{"compound": "AlAs₃Ga₂", "space_group": "P2₁, No. 4", "method": "HSE06 hybrid DFT", "theoretical widest gap near the Fermi level [eV]": 1.857, "theoretical gap between filled and empty levels [eV]": 1.857}
{"compound": "HfPt₂Se₈Sn", "space_group": "P2/m, No. 10", "system": "chromium at the platinum position (Cr(Pt)) (site 2 of 2), 1 in every 4 substituted", "method": "DD-RSH-CAM", "remark": "doubtful: the moment doesn't fit the electron count, so bands are partly filled on this k-mesh", "theoretical widest gap near the Fermi level [eV]": 0.436, "theoretical gap between filled and empty levels [eV]": 0.000, "net spin moment of the cell [μB]": 2.75, "largest spin moment on one atom [μB]": 3.188}
{"compound": "CdI2-type SiS2", "space_group": "P-3m1", "system": "W substituting for Si, 1 in 24", "method": "rVV10", "remark": "doubtful", "theoretical widest gap near the Fermi level [eV]": 0.321}
{"compound": "W3MoS2Se6", "space_group": "P-6m2", "system": "I substituting for S, 1 in 6", "method": "r2SCAN+D3(BJ)", "theoretical widest gap near the Fermi level [eV]": 0.542, "theoretical gap between filled and empty levels [eV]": 0.000}
{"compound": "ClHLu", "system": "isolated sheet", "method": "HSE06 hybrid DFT", "theoretical widest gap near the Fermi level [eV]": 3.074, "theoretical gap between filled and empty levels [eV]": 0.000}
{"compound": "CsHgRbTe", "space_group": "F4̄3m, No. 216", "system": "neutral cesium on the rubidium site (Cs(Rb)), 32-site supercell", "method": "LAK", "theoretical widest gap near the Fermi level [eV]": 2.214, "theoretical gap between filled and empty levels [eV]": 2.214}
{"compound": "ordered Hf₀.₆Ti₀.₄S₀.₈Se₁.₂", "system": "isolated sheet", "method": "HSE06 hybrid DFT", "remark": "doubtful", "theoretical widest gap near the Fermi level [eV]": 0.921, "theoretical gap between filled and empty levels [eV]": 0.921}
{"compound": "MgMn₂O₆Sn", "space_group": "R3, No. 146", "system": "nitrogen at the oxygen position (N(O)) (site 1 of 2), 1 in every 24 substituted", "method": "HSE06 hybrid DFT", "remark": "doubtful", "theoretical widest gap near the Fermi level [eV]": 0.600}
{"compound": "Al5NAs4", "space_group": "Cm", "method": "MS1", "theoretical widest gap near the Fermi level [eV]": 1.055, "theoretical gap between filled and empty levels [eV]": 1.055}
{"compound": "Bi3AsSe3", "space_group": "P21/m", "system": "Te substituting for Se (site 1 of 3), 1 in 12", "method": "HSE06 hybrid DFT", "remark": "doubtful: the cells may differ in a second way, such as a distortion that only some of them made, so their differences needn't come from the stated change", "theoretical widest gap near the Fermi level [eV]": 0.840, "theoretical gap between filled and empty levels [eV]": 0.840}
{"compound": "alpha-As₂Te₃", "space_group": "C2/m, No. 12", "system": "manganese at the tellurium position (Mn(Te)) (site 3 of 3), 1 in every 18 substituted", "method": "r2SCAN+rVV10", "remark": "doubtful: the moment doesn't fit the electron count, so bands are partly filled on this k-mesh", "theoretical widest gap near the Fermi level [eV]": 0.224, "theoretical gap between filled and empty levels [eV]": 0.000, "measured": "undoped As2Te3 (C2/m): band gap 1.0 eV (298 K)"}
{"compound": "HLaO", "space_group": "R3̄m, No. 166", "system": "neutral missing hydrogen atom (V(H)), 24-site supercell", "method": "DD-r2SCANH", "theoretical widest gap near the Fermi level [eV]": 2.676, "theoretical gap between filled and empty levels [eV]": 1.951, "net spin moment of the cell [μB]": 1, "largest spin moment on one atom [μB]": 0.043}
{"compound": "delafossite AgAlO₂", "space_group": "R3̄m, No. 166", "system": "chromium at the silver position (Cr(Ag)), with 14.3% chromium", "method": "r2SCAN meta-GGA", "theoretical widest gap near the Fermi level [eV]": 0.568, "theoretical gap between filled and empty levels [eV]": 0.568, "measured": "undoped AgAlO2 (R-3m): optical gap 3.6 eV (powder, diffuse reflectance)"}
{"compound": "Ba₂H₂Se", "space_group": "P3̄m1, No. 164", "system": "neutral missing hydrogen atom (V(H)), 30-site supercell", "method": "HSE06 hybrid DFT", "theoretical widest gap near the Fermi level [eV]": 2.360, "theoretical gap between filled and empty levels [eV]": 0.394, "net spin moment of the cell [μB]": 1, "largest spin moment on one atom [μB]": 0.039}
{"compound": "Co₅Sb₅V₄", "space_group": "I4̄, No. 82", "method": "SOGGA11", "theoretical widest gap near the Fermi level [eV]": 0.660, "theoretical gap between filled and empty levels [eV]": 0.660}
{"compound": "ordered Ge₁.₅Si₁.₅N₄", "space_group": "Cc, No. 9", "system": "neutral missing germanium atom (V(Ge)) (site 1 of 3), 28-site supercell", "method": "PBE0", "theoretical widest gap near the Fermi level [eV]": 2.738, "theoretical gap between filled and empty levels [eV]": 2.305, "net spin moment of the cell [μB]": 2, "largest spin moment on one atom [μB]": 0.698}
{"compound": "orthorhombic LaYO3", "space_group": "Pnma", "method": "HSE06 hybrid DFT", "theoretical widest gap near the Fermi level [eV]": 6.329, "theoretical gap between filled and empty levels [eV]": 6.329}
{"compound": "Sr2GeO4", "space_group": "Ama2", "method": "evGW0@PBEsol", "theoretical widest gap near the Fermi level [eV]": 5.407, "theoretical gap between filled and empty levels [eV]": 5.407}
{"compound": "BaLaMgO₆Ru", "space_group": "I4̄, No. 82", "system": "cesium at the barium position (Cs(Ba)), 1 in every 4 substituted", "method": "HSE06 hybrid DFT", "remark": "not the ground state", "theoretical widest gap near the Fermi level [eV]": 1.766, "theoretical gap between filled and empty levels [eV]": 0.000, "net spin moment of the cell [μB]": 11, "largest spin moment on one atom [μB]": 1.971}
{"compound": "BC₄CuN₄", "space_group": "P4̄3m, No. 215", "system": "fluorine at the boron position (F(B)), 1 in every 4 substituted", "method": "HSE12s", "remark": "doubtful: the cell isn't fully relaxed", "theoretical widest gap near the Fermi level [eV]": 3.005, "theoretical gap between filled and empty levels [eV]": 3.005}
{"compound": "BaLa₂S₅Zn", "space_group": "I4/mcm, No. 140", "method": "r2SCAN+SOC", "theoretical widest gap near the Fermi level [eV]": 1.845, "theoretical gap between filled and empty levels [eV]": 1.845}
{"compound": "wurtzite MgSe", "space_group": "P6₃mc, No. 186", "system": "iodine at the selenium position (I(Se)), 1 in every 36 substituted", "method": "vdW-DF-C09", "theoretical widest gap near the Fermi level [eV]": 2.704, "theoretical gap between filled and empty levels [eV]": 0.000, "measured": "undoped MgSe (zinc blende, F-43m): band gap 4.05 eV (300 K)"}
{"compound": "BaGeSe₄Sr", "space_group": "P2₁/m, No. 11", "method": "DD-RSH-CAM", "theoretical widest gap near the Fermi level [eV]": 3.043, "theoretical gap between filled and empty levels [eV]": 3.043}
{"compound": "AgLaSSrTe₂", "space_group": "Cmcm, No. 63", "system": "bismuth at the tellurium position (Bi(Te)), 1 in every 12 substituted", "method": "HSEsol", "remark": "doubtful", "theoretical widest gap near the Fermi level [eV]": 0.364, "net spin moment of the cell [μB]": 1, "largest spin moment on one atom [μB]": 0.260}